First-principles data

DFT-PBEsol predicts that Ni3Pt (I4/mmm) has a volume per atom of 11.6 Å^3/atom.

revTPSS gives IrMg3O6 (R-3) a volume per atom of 10.9 Å^3/atom.

r2SCAN+rVV10 predicts that VSe2 (C2/m) has a volume per atom of 20.6 Å^3/atom.

HSE06+D3 predicts that C13H6Cl2N3O2 (P21/c) (-3% equibiaxial strain in (001)) has a volume per atom of 11.7 Å^3/atom. When unstrained C13H6Cl2N3O2 (P21/c) is measured, the volume is 12.42 Å³/atom (293 K, diffraction).

r2SCAN+rVV10 predicts that SnScSbS5 (P21/m) has a volume per atom of 24.8 Å^3/atom.

r2SCAN+U+rVV10 gives CrGe2Br6 (C2/m) a volume per atom of 28.4 Å^3/atom.

DFT (r2SCAN) gives KCaCdAlS4 (Pc) a volume per atom of 25.0 Å^3/atom.

BEEF-vdW predicts that MnPtO4 (Fdd2) has a volume per atom of 10.4 Å^3/atom.

r2SCAN+rVV10 predicts that SnCr2Te4 (Fd-3m) has a volume per atom of 29.8 Å^3/atom.

r2SCAN+SOC gives Lu2MgGeO6 (R3) a volume per atom of 11.1 Å^3/atom.

DFT (r2SCAN) gives Ga6Fe6Gd (Immm) a volume per atom of 14.3 Å^3/atom.

vdW-DF2 predicts that Ag2AcBSeS3 (P1) has a volume per atom of 23.0 Å^3/atom.

r2SCAN+U gives CoNi3Ca4Si8O24 (P2) a volume per atom of 11.0 Å^3/atom.

DFT (r2SCAN) gives CrPdSe4 (Imma) a volume per atom of 21.8 Å^3/atom.

DFT (r2SCAN) gives Al4Ag3 (C2/m) a volume per atom of 16.4 Å^3/atom.

DFT (LDA) predicts that ZnAgMg (Imma) has a volume per atom of 16.5 Å^3/atom.